Computed values

With r2SCAN meta-GGA, we obtain for rhombohedral Sc$_3$Ti$_5$N$_8$ (space group R$\bar{3}$m) a shear modulus of elasticity of 195 GPa, a Young's modulus (Y) of 469 GPa, a Poisson ratio of 0.20, a theoretical density of 5.01 g cm⁻³, a bulk modulus of 264 GPa and a universal anisotropy factor A$_U$ of 0.01.
Calculations on orthorhombic Mg$_2$PN$_3$ (space group Cmc2$_1$) with HSE06 hybrid DFT yield a calculated band gap E$_g$ of 5.1 eV. In experiments on it, the band gap is 5.3 eV (powder, N K-edge X-ray emission and absorption spectroscopy).
With r2SCAN+rVV10, we obtain for a neutral missing Te atom (site 1 of 6) in a sheet of BiIn$_2$SbTe$_6$ (20-site supercell, all Δμ = 0 relative to the elemental phases) a formation enthalpy of 1.3 eV.
With GGA-PBEsol, we obtain for neutral antisite Zn on the Al sublattice (site 2 of 3) in orthorhombic Ta$_2$Zn$_3$Al$_3$ (space group Pmmm) (32 atoms/cell) an average DOS within approximately ±0.4 eV of the Fermi level of 0.303 states/eV per atom.
With r2SCAN+rVV10, we obtain for the VN(100) (Fm$\bar{3}$m)/AlGa$_3$N$_4$(010) (Cm) [wurtzite (11-20)] interface a shortest film–substrate distance of 1.94 Å and an interface dipole of -0.684 eV.
With r2SCAN+rVV10, we obtain for La6PtS5 (space group C2/m) a shear modulus of elasticity of 38.2 GPa, a Young's modulus (Y) of 99.1 GPa, a Poisson ratio of 0.30, a theoretical density of 6.39 g cm⁻³, a bulk modulus of 82.1 GPa and a universal anisotropy factor A$_U$ of 0.79.
With r2SCAN+rVV10, we obtain for trigonal RaSr$_2$Po$_3$ (space group P$\bar{3}$m1) a hole effective mass in the ab plane of 0.67 m_e and a hole effective mass along c of 0.56 m_e.
With r2SCAN meta-GGA, we obtain for tetragonal Ba$_2$IrScO$_6$ (space group I4/mmm) a cell volume per atom of 14 Å^3/atom.
With r2SCAN meta-GGA, we obtain for orthorhombic La$_3$Zn$_2$Ga (space group Cmmm) an electronic density of states at the Fermi level N(E$_F$) of 1.14 per eV per atom.
Calculations on L12 TaCo$_3$ (space group Pm$\bar{3}$m) with r2SCAN meta-GGA yield a maximum magnetic moment on an individual atom of 0.84 μB, a spontaneous magnetization of 0.45 T, a spin polarization ratio at the Fermi energy (absolute value) of 92 % and an energetic preference for ferromagnetism over the lowest-lying alternative ordering of 25 meV per magnetic atom.
With r2SCAN + SOC, we obtain for free holes in orthorhombic ZrS$_3$ (space group Cmcm) (remark: The undoped crystal's own electrons and holes change the coefficient by 10 μV/K or more up to 10¹⁸ per cm³ at 900 K, and the second set's often at heavier doping and lower temperature too. Those values hang on the gap, and on giving electrons and holes the same relaxation time. r2SCAN usually makes a gap too narrow. HSE06 gives these bands a gap of 1.82 eV) a Seebeck coefficient (1e+18 cm⁻³ doping, 300 K) of 616 μV/K, a Seebeck coefficient (1e+19 cm⁻³ doping, 300 K) of 418 μV/K, a Seebeck coefficient (1e+20 cm⁻³ doping, 300 K) of 226 μV/K and a Seebeck coefficient (1e+21 cm⁻³ doping, 300 K) of 81 μV/K.
With r2SCAN meta-GGA, we obtain for YMg11Au (space group C2/m) an interband imaginary permittivity ε″ at 3 eV of 7.1 and an interband imaginary permittivity ε″ at 5 eV of 1.7.
Calculations on electron carriers in tetragonal Ba$_2$ScO$_3$F (space group I4mm) with r2SCAN + SOC yield a Seebeck coefficient (1e+18 cm⁻³ doping, 300 K) of -420 μV/K, a Seebeck coefficient (1e+19 cm⁻³ doping, 300 K) of -228 μV/K and a Seebeck coefficient (1e+20 cm⁻³ doping, 300 K) of -77 μV/K.
With r2SCAN meta-GGA, we obtain for A15 Cr$_3$Ge a maximum spin moment within an atomic sphere of 2.05 μB.
With r2SCAN+U, we obtain for low-temperature clinopyroxene LiCrSi$_2$O$_6$ a C46 of 10.6 GPa.
Calculations on tetragonal Fe$_2$AlSi (space group P4/mmm) (-1.2% equibiaxial strain in (100)) with MACE-MPA-0 (machine-learned potential) yield a lowest optical-branch frequency at the BZ center (negative for an imaginary mode) of 200.4 1/cm.